First-principles data

Formula	Symmetry	Case	experiment	Theory	Remark	Result
Zr3SnO4F6	Fm-3m	-	-	HSE06	-	electronic contribution to the dielectric constant 3.95; refractive index n 1.99; birefringence magnitude 0.000; reflectivity below the band gap 0.109; electronic dipole polarizability 19.2 Å³ per formula unit
CaNi2Al3	P6/mmm	-	-	r2SCAN	-	mean atomic volume 16 Å³ per atom
Zn₃Hf₂	-	(001) surface slab, approx. thickness 8 Å, In instead of the outermost Zn	-	r2SCAN	-	average DOS within approximately ±0.2 eV of the Fermi level 0.579 states/eV per atom
BiLa₆O₁₂	R3̄	-	-	r2SCAN	may be too low, without LO-TO splitting	ω_max 565 cm^-1
SrMn2As2	I4/mmm	at 0.5 GPa	SrMn2As2 (trigonal CaAl2Si2-type, P-3m1) at ambient pressure: ordered moment = 3.6 μB (for Mn, neutron diffraction)	PBEsol+SOC	-	largest local spin magnetic moment μ_spin 3.477 Bohr magnetons; maximum magnitude of the site-projected orbital moment 0.020 Bohr magnetons
alpha-bismuth tantalate	-	samarium atom occupying a bismuth lattice site	-	r2SCAN with HSE06 band edges	-	unpaired electron count excluding 4f shells at charge +3 1; unpaired electron count excluding 4f shells at charge +2 0.00; unpaired electron count excluding 4f shells at charge 0 0.00
In₃Rh₂Ti₂	R3̄m	-	-	r2SCAN	-	elastic constant C11 195 GPa; elastic constant C12 102 GPa; elastic constant C13 74.9 GPa; elastic constant C33 200 GPa; elastic constant C44 31.8 GPa; elastic constant C14 -10.1 GPa
WNbGaO₆	P2₁	-	-	r2SCAN	-	mean atomic volume 11 Å³ per atom
Zr6AlSn	P-6m2	-	-	r2SCAN	-	400–700 nm absorption cross section per volume of a sphere in water in the small-particle limit 14 μm²/μm³; 700–1350 nm absorption cross section per volume of a sphere in water in the small-particle limit 4.7 μm²/μm³
ZnAgF₃	Pm3̄m	-	-	HSE06	-	theoretical energy band gap 3.8 eV
inverse spinel Ga₂FeO₄	Imma	-	-	r2SCAN+U	-	mean atomic volume 10 Å³ per atom
Bi₂ZnCa₂	Cmc2₁	-	-	HSE06 with spin–orbit coupling	-	a-axis Seebeck coefficient α_a (undoped, T = 300 K) -65 μV K⁻¹; a-axis Seebeck coefficient α_a (undoped, T = 600 K) -87 μV K⁻¹; a-axis Seebeck coefficient α_a (undoped, T = 900 K) -97 μV K⁻¹; Seebeck coefficient S_b of the undoped material at room temperature 22 μV K⁻¹; Seebeck coefficient S_b of the undoped material at 600 K 54 μV K⁻¹; Seebeck coefficient S_b of the undoped material at 900 K 74 μV K⁻¹
GaIrCaBa	R3m	-	-	r2SCAN+rVV10	-	Ga 4p orbital occupancy per atom 2.5; DOS-weighted average of E − E_F over occupied Ga 4p states -2.94 eV
La₄O₄Se₂S	Amm2	-	-	r2SCAN	-	Se-site V_zz 51.9 ×10²¹ V/m²; asymmetry parameter of the electric field gradient at Se 0.02; S-site V_zz 3.43 ×10²¹ V/m²; asymmetry parameter of the electric field gradient at S 0.66; magnitude of C_Q(S) 5.75 MHz; highest zero-field quadrupole resonance frequency of the S nuclei 3.08 MHz
La2SnSi2	Cmmm	-	-	r2SCAN	-	DOS at E_F 0.55 per eV per atom
Cu₂LaO₄	I4₁/a	(211) facet, O termination above LaO, from the bulk band edges	-	HSE06	-	E_vac − E_CBM 4.3 eV
ScPt4Al3	R-3m	-	-	r2SCAN	-	lattice constant a 4.279 Å; c 23.70 Å
Ni₉Fe₂Mo	P4/mmm	-	-	r2SCAN	-	modulus of rigidity (G) 101 GPa; Young's modulus E 264 GPa; Poisson's coefficient ν 0.30; density 9.17 g/cm3; bulk modulus of elasticity 224 GPa; universal anisotropy index (5G_V/G_R + K_V/K_R − 6) 0.62
CoCeGe	P4/nmm	-	-	r2SCAN	-	Fermi-level DOS projected onto Ce 5d orbitals (per eV per Ce atom) 0.60; Fermi-level DOS projected onto Ce 4f orbitals (per eV per Ce atom) 1.75; Fermi-level DOS projected onto Co 3d orbitals (per eV per Co atom) 0.76; Fermi-level DOS projected onto Ge 4s orbitals (per eV per Ge atom) 0.008; Fermi-level DOS projected onto Ge 4p orbitals (per eV per Ge atom) 0.41
spinel cobalt rhodite	-	-	-	GW (G0W0 from r2SCAN)	-	theoretical smallest direct band-gap energy E_g,dir 1.87 eV; theoretical band gap including spin-orbit coupling 1.83 eV; QP weight at the VBM 0.68; quasiparticle renormalization factor Z at the CBM 0.72
purple plague (AuAl₂)	Fm3̄m	-	-	optPBE-vdW	-	average DOS within approximately ±0.4 eV of the Fermi level 0.307 states/eV per atom
AlGaYLa	F4̄3m	-	-	r2SCAN	-	400–700 nm absorption cross section per volume of a sphere in water in the small-particle limit 13 μm²/μm³; 700–1350 nm absorption cross section per volume of a sphere in water in the small-particle limit 2.8 μm²/μm³
Ga₄Rh₅Y₂	Fmmm	-	-	r2SCAN	-	imaginary part of the interband dielectric function at 0.5 eV 107; imaginary part of the interband dielectric function at 0.75 eV 68; imaginary part of the interband dielectric function at 1 eV 36; imaginary part of the interband dielectric function at 1.25 eV 28; imaginary part of the interband dielectric function at 1.5 eV 20; imaginary part of the interband dielectric function at 2 eV 17
Ba3NpO6	C2/m	-	-	r2SCAN+U	-	absolute value of the spin moment μ_S at the Np site (SOC included) 0.99 Bohr magnetons